First-principles data

Fe₂CuNaS₄ (P2₁) was studied in DFT (r2SCAN), where its mean atomic volume equals 20.1 Å^3/atom.

BePtPdLi (F4̄3m) was studied in DFT (r2SCAN), where its mean atomic volume equals 11.7 Å^3/atom.

zinc-blende ZnSe (F4̄3m) was studied in DFT (PBE), where its mean atomic volume equals 23.6 Å^3/atom. Measurements on it find a volume of 22.76 Å³/atom (diffraction).

Sr2SbBr (R-3m) was studied in r²SCAN+rVV10, where its mean atomic volume equals 36.1 Å^3/atom.

CsAlSe₂O₆ (P6₃mc) was studied in DFT (PBE), where its mean atomic volume equals 18.1 Å^3/atom.

Within PET-OMAD-S (machine-learned potential), BiAu₂ (Fd3̄m) is found to have a mean atomic volume of 20.8 Å^3/atom. When BiAu2 (Fd-3m) is measured, the volume is 20.87 Å³/atom (diffraction).

Within DFT (r2SCAN), Na₃NO₄ (Cm) is found to have a mean atomic volume of 11.6 Å^3/atom.

K₂P₄O₁₁ (Fdd2) was studied in DFT (r2SCAN), where its mean atomic volume equals 16.3 Å^3/atom.

Within r²SCAN+rVV10, K2YInCl6 (Fm-3m) is found to have a mean atomic volume of 34.5 Å^3/atom.

Within PET-OMat-S (machine-learned potential), Ni₃Si (Pm3̄m) (-2.4% axial strain in the [110] direction) is found to have a mean atomic volume of 10.6 Å^3/atom.

InBiAu (F4̄3m) was studied in DFT (r2SCAN), where its mean atomic volume equals 26.7 Å^3/atom.

YLaO₃ (R3̄c) was studied in MACE-MPA-0 (machine-learned potential), where its mean atomic volume equals 15.8 Å^3/atom.